First-principles data

In the lab, EuAl2 (Fd-3m) shows a density of 5.098 g/cm³ (X-ray density). Within r2SCAN, MgCu2-type EuAl2 is found to have a shear modulus G of 48.2 GPa, an E of 114 GPa, a Poisson ratio (ν) of 0.19, a crystal density of 5.26 g cm⁻³, a bulk modulus B of 60.7 GPa and an AU of 0.00.

Within r2SCAN+rVV10, triclinic C28H24O4S4 (No. 2) is found to have an effective mass of electrons at an angle of 21° to [10−1] of 3.4 m₀, an effective mass of electrons at an angle of 12° to [1−11] of 6.9 m₀ and a me* at 16° from b of 13 m₀.

Within r2SCAN, BaAgIn2Ga (I4mm) is found to have a reflectivity (450 nm) of 57 %, a reflectivity (550 nm) of 56 %, a reflectivity (633 nm) of 61 % and a reflectivity (650 nm) of 62 %.

Within LDA, monoclinic InGa2P2Sb (No. 8) (remark: doubtful: it includes the strain energy of another functional's geometry) is found to have a ΔHf of -0.23 eV atom⁻¹.

Within r2SCAN, LiCdBO3 (P-1) is found to have a C24 of 12.1 GPa, a C25 of 2.6 GPa, a C26 of 3.8 GPa, a C34 of 2.6 GPa, a C35 of 2.4 GPa and a C36 of 6.2 GPa.

When PdAu3 (alloy, Fm-3m) is measured, the formation enthalpy is -32 kJ/mol, or -0.082 eV/atom (298 K, direct reaction calorimetry). Within PBE, L12 PdAu3 (No. 221) is found to have a ΔHf of -0.07 eV atom⁻¹.

Within r2SCAN+rVV10 with dielectric-dependent hybrid r2SCAN band edges, the tetragonal AgInS2(103)/tetragonal AgGaS2(103) heterojunction (remark: not checked against measurements) is found to have a valence band offset ΔEv (positive if lower in AgGaS2) of 0.07 eV and a conduction band offset ΔEc (positive if lower in AgGaS2) of -0.82 eV.

hexagonal Ni2B (No. 194) (at the lattice parameters of Pt2B) was studied in r2SCAN, where its min. optical phonon freq. at Γ (imag. as negative) equals -62.10 cm-1.

Within r2SCAN+U, Ag3MnCl6 (P21/c) is found to have a site-projected magnetic moment of Mn of 4.35 Bohr magnetons.

Experimentally, Mg2SiO4 (forsterite, Pnma) has an optical gap of 7.5 eV (single crystal, onset of absorption, possibly excitonic, band gap may be higher, optical transmission). Mg2SiO4 (P-3m1) was studied in TPSSh, where its calculated band gap equals 6.01 eV.

Within r2SCAN+rVV10, NaCl-type LuTe is found to have a PDOS(EF) of lutetium 5d orbitals per eV per atom of Lu of 0.85, a PDOS(EF) of lutetium 4f orbitals per eV per atom of Lu of 0.001, a PDOS(EF) of tellurium 5s orbitals per eV per atom of Te of 0.013 and a PDOS(EF) of tellurium 5p orbitals per eV per atom of Te of 0.073.

A Zn vacancy (V_Zn) in monoclinic Ag2ZnIn2S5 (No. 8) was studied in r2SCAN with HSE06 band edges (remark: further charges may be stable), where its number of unpaired spins in charge state -1 equals 1 and its number of unpaired spins in charge state -2 equals 0.00.

triclinic K2Mo(BO3)2 (No. 2) was studied in r2SCAN+U, where its hole effective mass mh* at 5° from [010] equals 1.9 m₀, its mh at 6° to the (100) plane normal equals 7.8 m₀ and its mh at 19° to the (001) plane normal equals 23 m₀.

Within r2SCAN, amorphous Si22Zr18Zn6Te54 oxide (remark: a learned potential made the glass) is found to have a low-frequency dielectric constant of 14.460.

Within r2SCAN+rVV10, tetragonal Tl2BeSnSe4 (No. 82) is found to have an atomic volume of 27.3 Å^3/atom.

Within r2SCAN, monoclinic Sr3Ag4Zn2 (No. 12) is found to have a B0 of 41 GPa.

CdP2 (I4122) was studied in r2SCAN+rVV10, where its magnetic moment per atom equals 0.00 μB/atom.

Within r2SCAN, hexagonal ScMgAu (No. 189) is found to have a B0 of 86 GPa.

orthorhombic Ag5Cu2Au (No. 38) was studied in r2SCAN, where its ΔHf equals 0.04 eV atom⁻¹.

Within r2SCAN+rVV10, Ba2Pd2GaAl (Ibam) is found to have a width of the hyperbolic region of 0.00 eV and an average interband dielectric loss factor ε″ over the 800–2500 nm band of 28.

Within r2SCAN+U, tetragonal Li4MnCl6F (No. 119) is found to have an atomic volume of 21.6 Å^3/atom.

orthorhombic Sc6Co5Ru (No. 71) was studied in r2SCAN, where its magnetic moment per atom equals 0.00 μB/atom.

Within r2SCAN+DMFT at 600 K with a fixed double counting, paramagnetic, hexagonal Fe3Zn4 (No. 176) is found to have a PM-state E_gap (DMFT) of 0.0 eV, a highest DMFT-calculated instantaneous local moment along the quantization axis of 2.19 Bohr magnetons and a largest dynamically screened local magnetic moment along a single axis in the paramagnetic phase (DMFT) of 1.60 Bohr magnetons.

Within r2SCAN, rhombohedral FeCo5Pd (No. 160) (-2.4% uniaxial deformation along [11-20], cell otherwise fixed) is found to have a calculated band gap of 0.00 eV.

Within r2SCAN+rVV10 with HSE06 band edges, ZrSe2/GaTe bilayer is found to have a conduction band offset ΔEc (positive if lower in GaTe) of -1.32 eV.

Within r2SCAN + SOC, rhombohedral TlScIn2Cl6 (No. 148) is found to have a magnitude of the valence-band spin splitting of 0.00 meV, a coefficient α of the SOC-induced valence-band spin splitting of 0.00 eV Å, a magnitude of the conduction-band spin splitting of 0.00 meV and a SOC-induced spin-splitting parameter α (conduction band) of 0.00 eV Å.

GaAlSb2 (R3m) (+1.2% biaxial strain in the (0001) plane) was studied in MS0, where its calculated smallest direct gap equals 0.314 eV.

Within r2SCAN, monoclinic YHfRh (No. 12) is found to have a calculated Eg^SOC of 0.00 eV.

monoclinic Cs5TlI6 (No. 12) was studied in r2SCAN+rVV10, where its mean Bader effective charge QB of Cs equals 0.81 e, its mean Bader effective charge QB of Tl equals 0.62 e and its mean Bader effective charge QB of I equals -0.78 e.

Within r2SCAN, epsilon-Ni3N is found to have a root-mean-square displacement of Ni along one axis at 298 K of 0.073 Å and a root-mean-square displacement of N along one axis at 298 K of 0.069 Å.

monoclinic Rb2K3TlF6 (No. 12) was studied in r2SCAN, where its energy offset between the first and second valence bands equals 1.36 eV.

orthorhombic IrCuZn2 (No. 59) was studied in r2SCAN, where its occupation n_5d per Ir atom equals 8.6, its DOS-weighted average of E − EF over occupied Ir 5d states equals -2.48 eV, its occupation n_3d per Cu atom equals 9.8, its DOS-weighted average of E − EF over occupied Cu 3d states equals -3.08 eV, its occupation n_3d per Zn atom equals 10 and its DOS-weighted average of E − EF over occupied Zn 3d states equals -7.37 eV.